Computed values

Task: estimate the r²SCAN+rVV10 result for RuBrF4 (P1).
Answer: formation energy -1.59 eV per atom

Q: What does G0W0 with the Bethe-Salpeter equation (from r²SCAN) give for SnP2S6 (R3) (remark: estimated for the indirect exciton, with the direct one at 2.43 eV)?
A: The calculated G0W0+BSE optical gap is 2.14 eV.
As measured, it has a band gap of 2.3 eV (layered rhombohedral R3, single crystal, UV-Vis-NIR transmission).

Q: What does r²SCAN+U+rVV10 give for CsCuMnBr6 (P1)?
A: The calculated minimum direct band gap is 0.47 eV.

Task: estimate the vdW-DF-cx result for Li2HCl (R-3m).
Answer: CBM effective mass 0.48 mₑ

Task: estimate the r2SCAN result for five-layered modulated Ni2MnGa martensite (C2/m).
Answer: elastic constant C44 108 GPa, elastic constant C55 42.4 GPa, elastic constant C66 108 GPa, elastic constant C15 33.3 GPa, elastic constant C25 -9.1 GPa and elastic constant C35 -26.5 GPa

Task: estimate the r2SCAN result for Ti3CuAl2N (Fd-3m).
Answer: free-carrier plasma energy without interband screening 1.62 eV, first (lowest) plasmon energy 16.35 eV, solar absorptivity of the opaque material 46 %, luminous transmittance of a 10 nm thick film 25 % and mean interband ε″ (800–2500 nm) 35

Q: What does HSE06+D3 give for LaBrI2 (Cmcm) (+1.5% biaxial strain in the (010) plane)?
A: The calculated minimum direct band gap is 3.554 eV, the strain energy Es is 3.307 meV/atom and the mean in-plane normal stress in the tension-positive convention is 0.925 GPa.

Task: estimate the r²SCAN+rVV10 result for K2CuNbSe4 (potassium copper niobium selenide) (Fddd).
Answer: bulk modulus 23 GPa